| formula | space group | system | theory | result | observed |
|---|---|---|---|---|---|
| trigonal HgZnS2 | P3m1, trigonal | - | DFT-PBE | lowest optical phonon at the zone centre (negative if imaginary) 40.21 cm⁻¹ | - |
| rock-salt BaTe | Fm-3m | at 3 GPa | PBEsol on HSE06 bands + SOC | electron mobility at 300 K (mean over directions) 75.91 cm²/(V s); hole mobility at 300 K (mean over directions) 56.58 cm²/(V s) | - |
| hexagonal SrPdSb | P6_3/mmc, hexagonal | - | r2SCAN+rVV10 | density 6.48 g/cm³; energy above competing phases -24 meV/atom; cohesive energy 4.06 eV/atom; states at Fermi level 0.77 per eV per atom | - |
| CsO | Immm | -1.2% biaxial strain in the (001) plane | DFT-PBEsol | volume 25 Å³/atom | unstrained CsO (Immm): volume = 26.11 Å³/atom (diffraction) |
| LaThBe4C4 | P4/mmm | - | PBEsol with the coupling to phonons | Sommerfeld coefficient γ 13.48 mJ/(mol K²) | - |
| NaCrVO4 | Imma | - | DFT-r2SCAN | formation energy -2.4 eV/atom | - |
| monoclinic PdSc2O2S2 | C2/m, monoclinic | - | DFT-r2SCAN | calculated least direct gap 1.07 eV | - |
| monoclinic Ti2O3(CNO)2 | C2/m, monoclinic | - | r2SCAN+rVV10 | lowest optical vibration 88 cm⁻¹; highest vibration at Γ, with the longitudinal shift 2282 cm⁻¹; total width of the hyperbolic ranges 664 cm⁻¹; lowest polar vibration 115 cm⁻¹ | - |
| CuGaBSe4 | I-4 | - | DFT-PBE | density 5.190 g/cm³; mean distance to the nearest neighbour 2.192 Å; lattice constant a 5.103 Å; lattice constant c 11.30 Å; mean distance from the Se site to its 3 nearest neighbours 2.323 Å | - |
| monoclinic Li2Ba2MoO6 | C2/m, monoclinic | - | DFT-r2SCAN | density 5.51 g/cm³; cohesive energy 5.30 eV/atom | - |
| tetragonal La2Pt2In | P4/mbm, tetragonal | - | DFT-PBE | density 10.35 g/cm³; energy above competing phases 3 meV/atom; cohesive energy 5.42 eV/atom; states at Fermi level 0.66 per eV per atom | - |
| zinc-blende AlP | F-43m | +2.25% shear strain between [001] and [110] | DFT-PBEsol | lowest optical phonon at the zone centre (negative if imaginary) 432.3 cm⁻¹; mean lattice thermal conductivity at 300 K 85.22 W/(m K); mean lattice thermal conductivity at 300 K with a single isotope of each element 85.22 W/(m K) | unstrained AlP (F-43m): thermal conductivity = 0.9 W/(cm K) (300 K) |
| hexagonal Zr5Sn4 | P6_3/mcm, hexagonal | - | a learned potential, quasi-harmonic to first order, on a structure that the potential relaxed and DFT didn't | mean linear thermal expansion at 300 K by a learned potential 9.8 10⁻⁶/K; mean linear thermal expansion from 300 to 1000 K by a learned potential 10.1 10⁻⁶/K; mean Grüneisen parameter at 300 K by a learned potential 1.83; thermal pressure coefficient at 300 K by a learned potential 3.32 MPa/K; thermal expansion along a at 300 K by a learned potential 9.5 10⁻⁶/K; thermal expansion along b at 300 K by a learned potential 9.5 10⁻⁶/K | - |
| monoclinic K5As4 | C2/m, monoclinic | - | DFT-r2SCAN | width of the clear window above the lowest plasmon 1.66 eV; width of the hyperbolic range of photon energy 0.42 eV; chroma C* 9; lightness L* 55; redness a* -8; yellowness b* 4 | - |
| Sr2Mn2O5 | Pbam | double counting: following, kelvin: 600 | PBEsol+DMFT at 600 K, paramagnetic | paramagnet's gap by DMFT 1.3 eV; paramagnet's largest lasting local moment along one axis by DMFT 3.8 μB; largest instantaneous local moment along one axis by DMFT 3.94 μB | - |
| rhombohedral AsH3 | R3m, rhombohedral | - | DFT-r2SCAN | density 1.70 g/cm³; energy above competing phases 91 meV/atom; cohesive energy 2.38 eV/atom | AsH3 (phase not stated): density = 1.96 g/cm³ (103 K) |
| cubic TlCl | Pm-3m, cubic | - | HSEsol | calculated band gap 2.6 eV | band gap = 3.22 eV (indirect) |
| trigonal NaZn2ScS4 | P-3m1, trigonal | - | DFT-r2SCAN | formation energy -1.5 eV/atom | - |
| orthorhombic Li2GeO3 | Cmc2_1, orthorhombic | compare: structure | DFT-PBEsol | volume in PBEsol 10.61 Å³ per atom; formation energy in PBEsol -2.015 eV per atom | volume = 10.66 Å³/atom (diffraction) |
| orthorhombic LaNiGa2 | Cmmm, orthorhombic | - | r2SCAN+rVV10 | density 7.17 g/cm³; energy above competing phases -5 meV/atom; cohesive energy 4.48 eV/atom; states at Fermi level 0.64 per eV per atom | - |
| Ba2N | R-3m | (11-20) surface, 3.9 Å film | DFT-PBEsol | mean distance to the nearest neighbour 2.479 Å; distance between the film's outermost nuclei 2.352 Å; shortest distance between two atoms 2.479 Å | - |
| CsCl-type LaCd | Pm-3m | - | PET-OMAD-S (machine-learned potential) | elastic constant C11 38.13 GPa; elastic constant C12 49.44 GPa; elastic constant C44 24.28 GPa | - |
| γ′-GaSe | - | - | DD-RSH-CAM with spin-orbit coupling | calculated excess of the least direct gap over the band gap by DD-RSH-CAM 0.00 eV | - |
| monoclinic SrMo2O7 | C2, monoclinic | - | DFT-r2SCAN | density 3.14 g/cm³; energy above competing phases 77 meV/atom; cohesive energy 5.71 eV/atom | - |
| tetragonal K2TeI6 | I4/m, tetragonal | - | DFT-HSE06 | calculated least direct gap 2.40 eV | - |
| orthorhombic Cd(NH2)I | Pmm2, orthorhombic | - | DFT-HSE06 | calculated least direct gap 2.61 eV | - |
| orthorhombic PbNb2O6 | Amm2, orthorhombic | - | DFT-r2SCAN | volume 14 Å³/atom | PbNb2O6 (R3m): volume = 13.62 Å³/atom (diffraction) |
| CdSnP2 chalcopyrite | - | - | DFT-HSE06 | calculated least direct gap 1.17 eV; density 4.77 g/cm³; energy above competing phases -17 meV/atom | band gap = 1.17 eV (chalcopyrite, 298 K, direct), density = 4.853 g/cm³ (chalcopyrite, X-ray) |
| orthorhombic Ba3NiCu2(010) surface | Cmcm, orthorhombic | spin-unpolarized | DFT-r2SCAN | work function 2.2 eV | - |
| CdAs2 | I4122 | - | r2SCAN+D4 | density 5.81 g/cm³; energy above competing phases -26 meV/atom | density = 5.8 g/cm³ (tetragonal) |
| rhombohedral KNiP3O9 | R3, rhombohedral | - | DFT-PBE | calculated least direct gap 1.82 eV | - |
| FePd6Al | Fm-3m | - | DFT-r2SCAN | density 10.37 g/cm³; cohesive energy 4.48 eV/atom; states at Fermi level 0.749 per eV per atom | - |